First-principles data

Within HSE06, WNi9Sb2 (space group P4/mmm) is found to have a calculated electronic band gap of 0.0 eV.
Within r2SCAN, Na2SnTe4 (space group P21/c) is found to have a calculated electronic band gap of 0.9 eV.
CaGaN (space group P42/mmc) was studied in HISS, where its calculated electronic band gap equals 0.0 eV.
ferroelectric LiTaO3 (space group R3c) (under biaxial strain of -0.8% in the (10-10) plane) was studied in TASK, where its calculated electronic band gap equals 4.9 eV. Experiment gives unstrained LiTaO3 (R3c) a band gap of 4.8 eV.
Pt2Cu5Ni (space group I4/mmm) (+2% biaxial strain in the (100) plane) was studied in r2SCAN+SOC, where its calculated electronic band gap equals 0.0 eV.
Within HSE06, RbAgThCl6 (space group P-31c) is found to have a calculated electronic band gap of 5.3 eV.
Within r2SCAN, CeMg2H7 (space group P41212) is found to have a calculated electronic band gap of 0.7 eV.
the AuAlS2 (1 1 0) surface (space group P2/c) (slab thickness = 15.7 Å) was studied in r2SCAN+D4, where its calculated electronic band gap equals 1.3 eV.
Within LDA, Ga3PAs2 (space group C2/m) (C2/m ordered phase, 56% dissimilar pairs) is found to have a calculated electronic band gap of 0.0 eV.
Within HSE06, In3O3N (space group R-3m) is found to have a calculated electronic band gap of 1.3 eV.
Mg6AuAl3 (space group P63mc) was studied in PBEsol, where its calculated electronic band gap equals 0.0 eV.
La6NiSb2 (space group P-62m) was studied in r2SCAN+rVV10, where its calculated electronic band gap equals 0.0 eV.
Within rVV10, C6H18N8O6S2 (space group P-1) (under biaxial strain of -2.4% in the (001) plane) is found to have a calculated electronic band gap of 2.7 eV.
Sc2PtCu2 (space group I4/mmm) (-1.6% strain applied along the [110] axis) was studied in vdW-DF-C09, where its calculated electronic band gap equals 0.0 eV.
NH4KI2 (space group I41/amd) was studied in HSE06, where its calculated electronic band gap equals 4.7 eV.
CrB (space group Cmcm) (shear strain of +0.75% between the [001] and [010] directions) was studied in r2SCAN, where its calculated electronic band gap equals 0.0 eV. In experiments on unstrained CrB (orthorhombic, Bf type, Cmcm), the band gap is 0 eV (metallic, no gap).
Within HSE06, CuPt2AgAl4 (space group Pmmm) is found to have a calculated electronic band gap of 0.0 eV.
Within HSE06, C6H4CuN4O2 (space group P212121) is found to have a calculated electronic band gap of 3.1 eV.
CsY2InS4 (space group P-6m2) was studied in HSE06, where its calculated electronic band gap equals 2.2 eV.
NiInGe (space group F-43m) was studied in HSE06, where its calculated electronic band gap equals 0.0 eV.
Cs3TlF4 (space group R3m) (under biaxial strain of -2% in the (0001) plane) was studied in MS2, where its calculated electronic band gap equals 4.1 eV.
USb (space group Fm-3m) was studied in TASK, where its calculated electronic band gap equals 0.0 eV. Experiment gives USb (Fm-3m) a band gap of 0 eV (NaCl type, metallic, no gap).
SrAgTeF (space group P4/nmm) was studied in HSE06, where its calculated electronic band gap equals 2.3 eV.
Sc2GaAl2N5 (space group R3m) was studied in HISS, where its calculated electronic band gap equals 2.3 eV.
Within PBEsol, tetradymite-type Sb2Te2Se (space group R-3m) is found to have a calculated electronic band gap of 0.0 eV. In the lab, Sb2Te2Se (R-3m) shows a band gap of 0.34 eV (296 K, optical transmission).
Within HSE06, Cu2SnP2 (space group I-42d) is found to have a calculated electronic band gap of 0.0 eV.
CrPb4 (space group Im-3m) was studied in LAK (remark: not the ground state), where its calculated electronic band gap equals 0.0 eV.
Within r2SCAN, CaCu9Ga4 (space group I4/mcm) is found to have a calculated electronic band gap of 0.0 eV.
Within r2SCAN+U, ZnMnO3 (space group C2/m) is found to have a calculated electronic band gap of 2.0 eV.
Mg2Cd3Se5 (space group I-4m2) was studied in r2SCAN, where its calculated electronic band gap equals 1.8 eV.
Within HSE06, the VW3Cr4 (1 1 0) surface (space group P4/mmm) (slab thickness = 10.5 Å) is found to have a calculated electronic band gap of 0.0 eV.
RbMgSn (space group C2/m) was studied in HSE06, where its calculated electronic band gap equals 0.4 eV.